Sc4Al3GaO12 [P-1] / r2SCAN+rVV10 / V/N: 9 Å³/atom
TbNiGe3 [Cmmm, No. 65] / DFT (r2SCAN) / V/N: 18 Å³/atom
LaAu2ZnAl2 [P-3m1, No. 164] / DFT (PBEsol) / V/N: 20 Å³/atom
(N2H5)2(C6O4Cl2) [P21/c] / r2SCAN+rVV10 / V/N: 9 Å³/atom; vs lab value: volume = 9.45 Å³/atom (198 K, diffraction)
Pd8SnGe2 [Immm, No. 71] / DFT (r2SCAN) / V/N: 16 Å³/atom
YMg3Pt2 [C2/m] / DFT (r2SCAN) / V/N: 21 Å³/atom
Sc2NiGaSi5 [Amm2, No. 38] / DFT (r2SCAN) / V/N: 16 Å³/atom
AgAuInBS4 [I-4, No. 82] / GAM / V/N: 21 Å³/atom